{"formula": "intermetallic Ca₂Ni₂Zn₁₅", "sg": "R3̄m, No. 166", "xc": "r2SCAN", "energy above hull (E_hull) [meV per atom]": 62, "cohesive energy [eV/atom]": 2.07, "electronic DOS g(EF) [per eV per atom]": 0.30, "bare Sommerfeld coefficient [mJ/(mol K²)]": 13.3, "mass per unit volume [g/cm3]": 6.74}
{"formula": "intermetallic MgHfPd", "sg": "P4/nmm, No. 129", "xc": "r2SCAN", "energy above hull (E_hull) [meV per atom]": 0.0, "cohesive energy [eV/atom]": 4.60, "electronic DOS g(EF) [per eV per atom]": 0.52, "bare Sommerfeld coefficient [mJ/(mol K²)]": 3.69, "mass per unit volume [g/cm3]": 9.29, "heat of formation with spin-orbit effects included [eV/atom]": -0.537}
{"formula": "CaSi₂ (calcium disilicide)", "sg": "P4₃32, No. 212", "experiment": "CaSi2 (hexagonal, R-3m): density = 2.456 g/cm³", "xc": "r2SCAN", "energy above hull (E_hull) [meV per atom]": 51, "cohesive energy [eV/atom]": 4.19, "electronic DOS g(EF) [per eV per atom]": 0.26, "bare Sommerfeld coefficient [mJ/(mol K²)]": 1.83, "mass per unit volume [g/cm3]": 2.49}
{"formula": "zirconium indium antimonide (ZrInSb)", "sg": "P4/nmm, No. 129", "xc": "r²SCAN+rVV10", "energy above hull (E_hull) [meV per atom]": 68, "cohesive energy [eV/atom]": 4.31, "electronic DOS g(EF) [per eV per atom]": 0.41, "bare Sommerfeld coefficient [mJ/(mol K²)]": 2.91, "mass per unit volume [g/cm3]": 7.43, "heat of formation with spin-orbit effects included [eV/atom]": -0.504}
{"formula": "lanthanum platinum copper germanide (La₂PtCuGe₄)", "sg": "Amm2, No. 38", "xc": "r2SCAN", "energy above hull (E_hull) [meV per atom]": 2, "cohesive energy [eV/atom]": 4.96, "electronic DOS g(EF) [per eV per atom]": 0.31, "bare Sommerfeld coefficient [mJ/(mol K²)]": 5.92, "mass per unit volume [g/cm3]": 8.30, "heat of formation with spin-orbit effects included [eV/atom]": -0.839}
{"formula": "intermetallic MgGa₅", "sg": "Cmmm, No. 65", "xc": "r2SCAN", "energy above hull (E_hull) [meV per atom]": 109, "cohesive energy [eV/atom]": 2.62, "electronic DOS g(EF) [per eV per atom]": 0.36, "bare Sommerfeld coefficient [mJ/(mol K²)]": 5.04, "mass per unit volume [g/cm3]": 5.77}
{"formula": "intermetallic Fe₃Ga", "sg": "Immm, No. 71", "xc": "r2SCAN", "energy above hull (E_hull) [meV per atom]": 25, "cohesive energy [eV/atom]": 4.31, "electronic DOS g(EF) [per eV per atom]": 0.48, "bare Sommerfeld coefficient [mJ/(mol K²)]": 4.48, "mass per unit volume [g/cm3]": 8.05}
{"formula": "intermetallic Sc₄Ni₂Cu", "sg": "R3̄m, No. 166", "xc": "r2SCAN", "energy above hull (E_hull) [meV per atom]": 61, "cohesive energy [eV/atom]": 4.48, "electronic DOS g(EF) [per eV per atom]": 0.70, "bare Sommerfeld coefficient [mJ/(mol K²)]": 11.62, "mass per unit volume [g/cm3]": 4.82}
{"formula": "lanthanum rhodium silicide (La₃Rh₄Si₄)", "sg": "Immm, No. 71", "xc": "r2SCAN", "energy above hull (E_hull) [meV per atom]": 12, "cohesive energy [eV/atom]": 5.82, "electronic DOS g(EF) [per eV per atom]": 0.49, "bare Sommerfeld coefficient [mJ/(mol K²)]": 12.6, "mass per unit volume [g/cm3]": 7.25}
{"formula": "protactinium uranium antimonide (PaUSb₄)", "sg": "P4mm, No. 99", "xc": "r²SCAN+rVV10", "energy above hull (E_hull) [meV per atom]": 0.0, "cohesive energy [eV/atom]": 4.59, "electronic DOS g(EF) [per eV per atom]": 0.69, "bare Sommerfeld coefficient [mJ/(mol K²)]": 9.78, "mass per unit volume [g/cm3]": 9.68, "heat of formation with spin-orbit effects included [eV/atom]": -0.602}
{"formula": "lanthanum platinum gallium silicide (LaPt₂GaSi)", "sg": "P4/nmm, No. 129", "xc": "r2SCAN", "energy above hull (E_hull) [meV per atom]": 0.0, "cohesive energy [eV/atom]": 5.71, "electronic DOS g(EF) [per eV per atom]": 0.52, "bare Sommerfeld coefficient [mJ/(mol K²)]": 6.20, "mass per unit volume [g/cm3]": 11.05, "heat of formation with spin-orbit effects included [eV/atom]": -1.140}
{"formula": "Sc3MoRu4", "sg": "R-3m", "xc": "r2SCAN", "energy above hull (E_hull) [meV per atom]": 0.0, "cohesive energy [eV/atom]": 5.87, "electronic DOS g(EF) [per eV per atom]": 0.33, "bare Sommerfeld coefficient [mJ/(mol K²)]": 6.16, "mass per unit volume [g/cm3]": 8.32}
{"formula": "intermetallic SrPd₂Ag₂Al", "sg": "Cmmm, No. 65", "xc": "r2SCAN", "energy above hull (E_hull) [meV per atom]": 84, "cohesive energy [eV/atom]": 3.70, "electronic DOS g(EF) [per eV per atom]": 0.41, "bare Sommerfeld coefficient [mJ/(mol K²)]": 5.76, "mass per unit volume [g/cm3]": 7.73}
{"formula": "intermetallic YCu₉Ag₂", "sg": "R3̄m, No. 166", "xc": "r2SCAN", "energy above hull (E_hull) [meV per atom]": 30, "cohesive energy [eV/atom]": 3.82, "electronic DOS g(EF) [per eV per atom]": 0.40, "bare Sommerfeld coefficient [mJ/(mol K²)]": 11.2, "mass per unit volume [g/cm3]": 8.70}
{"formula": "palladium antimonide (Pd₂₀Sb₇)", "sg": "R3̄, No. 148", "experiment": "density = 11.3 g/cm³ (rhombohedral, X-ray diffraction)", "xc": "r2SCAN", "energy above hull (E_hull) [meV per atom]": 0.0, "cohesive energy [eV/atom]": 4.14, "electronic DOS g(EF) [per eV per atom]": 0.34, "bare Sommerfeld coefficient [mJ/(mol K²)]": 21.9, "mass per unit volume [g/cm3]": 11.05, "heat of formation with spin-orbit effects included [eV/atom]": -0.430}
{"formula": "L12 Pt3Ga", "sg": "Pm-3m", "experiment": "formation enthalpy = -165 kJ/mol (powder, direct synthesis calorimetry at 1373 K)", "xc": "r2SCAN", "energy above hull (E_hull) [meV per atom]": 21, "cohesive energy [eV/atom]": 5.43, "electronic DOS g(EF) [per eV per atom]": 0.68, "bare Sommerfeld coefficient [mJ/(mol K²)]": 6.44, "mass per unit volume [g/cm3]": 18.23, "heat of formation with spin-orbit effects included [eV/atom]": -0.434}
{"formula": "Co5Zn3", "sg": "Cmmm", "xc": "r2SCAN", "energy above hull (E_hull) [meV per atom]": 89, "cohesive energy [eV/atom]": 3.46, "electronic DOS g(EF) [per eV per atom]": 0.45, "bare Sommerfeld coefficient [mJ/(mol K²)]": 8.56, "mass per unit volume [g/cm3]": 8.66}
{"formula": "titanium tin phosphide (Ti₅Sn₂P₂)", "sg": "Cmce, No. 64", "xc": "r2SCAN", "energy above hull (E_hull) [meV per atom]": 55, "cohesive energy [eV/atom]": 4.91, "electronic DOS g(EF) [per eV per atom]": 0.37, "bare Sommerfeld coefficient [mJ/(mol K²)]": 7.83, "mass per unit volume [g/cm3]": 5.81, "heat of formation with spin-orbit effects included [eV/atom]": -0.831}
{"formula": "intermetallic ZrCu₇Al₅", "sg": "Imm2, No. 44", "xc": "r2SCAN", "energy above hull (E_hull) [meV per atom]": 9, "cohesive energy [eV/atom]": 4.24, "electronic DOS g(EF) [per eV per atom]": 0.26, "bare Sommerfeld coefficient [mJ/(mol K²)]": 7.9, "mass per unit volume [g/cm3]": 6.33}
{"formula": "yttrium zinc telluride (Y₅Zn₂Te₂)", "sg": "Cmcm, No. 63", "xc": "r²SCAN+rVV10", "energy above hull (E_hull) [meV per atom]": 0.0, "cohesive energy [eV/atom]": 4.24, "electronic DOS g(EF) [per eV per atom]": 0.67, "bare Sommerfeld coefficient [mJ/(mol K²)]": 14.31, "mass per unit volume [g/cm3]": 5.93, "heat of formation with spin-orbit effects included [eV/atom]": -0.892}
{"formula": "HfPtZn2", "sg": "Cmcm", "xc": "r2SCAN", "energy above hull (E_hull) [meV per atom]": 18, "cohesive energy [eV/atom]": 4.42, "electronic DOS g(EF) [per eV per atom]": 0.28, "bare Sommerfeld coefficient [mJ/(mol K²)]": 2.64, "mass per unit volume [g/cm3]": 12.94, "heat of formation with spin-orbit effects included [eV/atom]": -0.671}
{"formula": "intermetallic Ca₃Rh", "sg": "Cmcm, No. 63", "xc": "r²SCAN+rVV10", "energy above hull (E_hull) [meV per atom]": 12, "cohesive energy [eV/atom]": 3.38, "electronic DOS g(EF) [per eV per atom]": 0.60, "bare Sommerfeld coefficient [mJ/(mol K²)]": 5.64, "mass per unit volume [g/cm3]": 3.13}
{"formula": "ScPtAg", "sg": "Cmcm", "xc": "r2SCAN", "energy above hull (E_hull) [meV per atom]": 55, "cohesive energy [eV/atom]": 5.02, "electronic DOS g(EF) [per eV per atom]": 0.47, "bare Sommerfeld coefficient [mJ/(mol K²)]": 3.33, "mass per unit volume [g/cm3]": 11.02, "heat of formation with spin-orbit effects included [eV/atom]": -0.810}
{"formula": "intermetallic Sr₂Au₄In₂Al", "sg": "I4/mmm, No. 139", "xc": "r2SCAN", "energy above hull (E_hull) [meV per atom]": 124, "cohesive energy [eV/atom]": 3.42, "electronic DOS g(EF) [per eV per atom]": 0.36, "bare Sommerfeld coefficient [mJ/(mol K²)]": 7.65, "mass per unit volume [g/cm3]": 9.34, "heat of formation with spin-orbit effects included [eV/atom]": -0.565}